DFT (r2SCAN) run on Ti3AlC2 MAX phase finished: resistivity ρ at 300 K = 17 μΩ·cm [lab value: resistivity = 40 μΩ cm (hexagonal 312 MAX phase, ceramic, 300 K, literature transport measurement)]
DFT (r2SCAN) run on Cu5Zn4Al (R-3m, #166) finished: resistivity ρ at 300 K = 4 μΩ·cm
DFT (r2SCAN) run on Sc3PS2 (Immm, #71) finished: resistivity ρ at 300 K = 19 μΩ·cm
DFT-PBEsol run on Mo4Ag (I4/m, #87) finished: resistivity ρ at 300 K = 42 μΩ·cm